Computed values

Q: What does DFT-r2SCAN give for the (011) surface of Sc5Pd4Si6 in Immm (ending in Pd over Si)?
A: The work function is 4.31 eV.

Measurements on (NH4)2SO3·H2O (P21/c) find a volume of 9.20 Å³/atom (diffraction).
Task: estimate the r2SCAN+rVV10 result for (NH₄)₂SO₃·H₂O in P2₁/c.
Answer: volume 8.9 Å³ per atom